Calculated properties

PET-OMAD-S (machine-learned potential) gives smithsonite (ZnCO3) (R-3c, rhombohedral) a mean atomic volume of 9 A^3/atom. Measurements on it find a volume of 9.39 Å³/atom (diffraction).

r²SCAN+U gives Mn2V4O13 (C2/m, monoclinic) a total magnetic moment per atom of 0.0 μB/atom.